Calculated properties

SnLa6As2Se3 (space group C2/m) | r2SCAN+rVV10 | volume: 29.9 Å³/atom
lanthanum chromium oxide (LaCrO3) (space group Pnma) | r2SCAN+U | shear modulus: 99 GPa | Young's modulus: 252 GPa
LiYCu2As2 (space group P-3m1) | r2SCAN | permittivity at 633 nm (ε1): 8.6 | permittivity at 633 nm (ε2): 16
IrCa4 (space group Pm-3m), neutral Ca monovacancy (2-fold site), Ca-rich case, periodic cell with 40 atoms | r2SCAN (remark: doubtful) | formation energy: -0.08 eV
Ge3Si13 (space group P1), Ge vacancy, site 1a at 0.5 0.82 0.06 | r2SCAN with HSE06 band edges (remark: further charges may be stable) | transition level above valence band (0/-1): 0.74 eV | transition level below conduction band (0/-1): 0.36 eV
Ga3Ni2Y2 (space group C2/m) | r2SCAN | volume: 17.5 Å³/atom
K2AtBr5 (space group P-1) | r2SCAN+rVV10 shifted to the HSE06 gap | refractive index at long wavelengths: 2.14 | electronic permittivity: 4.56 | refractive index at 589 nm: 2.55 | birefringence at long wavelengths: 0.931 | birefringence at 589 nm: 1.748 | onset of direct absorption at 1 per μm: 2.48 eV
MnRhPtIn (space group I-4m2) | r2SCAN | volume: 15.7 Å³/atom
MnP4O12 (space group C2/c) | r2SCAN+U | energy above hull: 65 meV/atom | density: 3.08 g/cm³
Mg2PbSnSeTe3 (space group Pm) | PBEsol | elastic Debye temperature: 150.7 K | hole mass (harmonic mean over directions): 0.554 m_e
Nb2V2W (space group Cmcm) | r2SCAN | log moment slope with log volume: 15.2 | hydrostatic bulk modulus: 180 GPa
Pt5Mn3 (space group Cmmm) | r2SCAN with spin–orbit coupling | spin magnetisation: 0.42 T
Hf2Ni3Si (space group R-3m), (01-15) surface, no spin | r2SCAN | surface energy: 2.22 J/m2
L12 Ni3Si(111)/trigonal Ge2Sb2Te5(0001) | r2SCAN+rVV10 | shortest distance across: 2.54 Å | interface dipole: 0.818 eV
VRb2As2 (space group Ibam) | r2SCAN with spin–orbit coupling | orbital moments (spins along c, V): -0.039 μB
Sn2CaO4 (110) (space group Imma), top layer half a layer of Sn, then O, from the bulk band edges | HSE06 | surface ionization energy: 4.58 eV
orthorhombic PdSe2 (space group Pbca), electrons | r2SCAN with spin–orbit coupling (remark: The undoped crystal's own electrons and holes change the coefficient by 10 μV/K or more up to 10²⁰ per cm³ at 300 K, up to 10²⁰ at 600 K and up to 10²⁰ at 900 K, and the second set's often at heavier doping and lower temperature too. Those values hang on the overlap, and on giving electrons and holes the same relaxation time. r2SCAN can close a real gap. HSE06 gives these bands a gap of 0.57 eV) | Seebeck coefficient at 600 K (doping 1e+18 per cm³): -39 μV/K | Seebeck coefficient at 600 K (doping 1e+19 per cm³): -48 μV/K | Seebeck coefficient at 600 K (doping 1e+20 per cm³): -109 μV/K | Seebeck coefficient at 600 K (doping 1e+21 per cm³): -79 μV/K
CaCoNb2N4 (space group Cmcm) | HSE06 | theoretical band gap: 0.00 eV
NiAs-type barium monoxide (space group P63/mmc) | r2SCAN | mean static permittivity: 24.5 | mean polar phonon: 50 meV | mean phonon: 21 meV [measured: BaO (Fm-3m): static permittivity 34 (dielectric measurement up to radio frequencies)]
C9H13ClN2O6 (space group P21) | r2SCAN+rVV10 | energy above hull: 270 meV/atom | cohesive energy: 4.57 eV/atom | density: 1.58 g/cm³
MoVCaO6 (space group Cc) | r2SCAN+U | electron density of states mass: 9.0 m_e | effective density of conduction states at 300 K: 6.8e+20 per cm³ | distance to the next conduction band of its spin: 0.00 eV | distance to the conduction bottom of the other spin: 0.22 eV | hole mass: 28 m_e | hole density of states mass: 13 m_e
LaY2Fe9 (space group R-3m) | SevenNet-l3i5 (machine-learned potential) | lowest optical phonon at the zone centre (negative if imaginary): 69.92 cm⁻¹
CuScO2 (space group C2/m) | PET-OMAD-S (machine-learned potential) | elastic Debye temperature: 382.1 K
Sc2PbGeO6 (space group R3) | r2SCAN | volume: 12.3 Å³/atom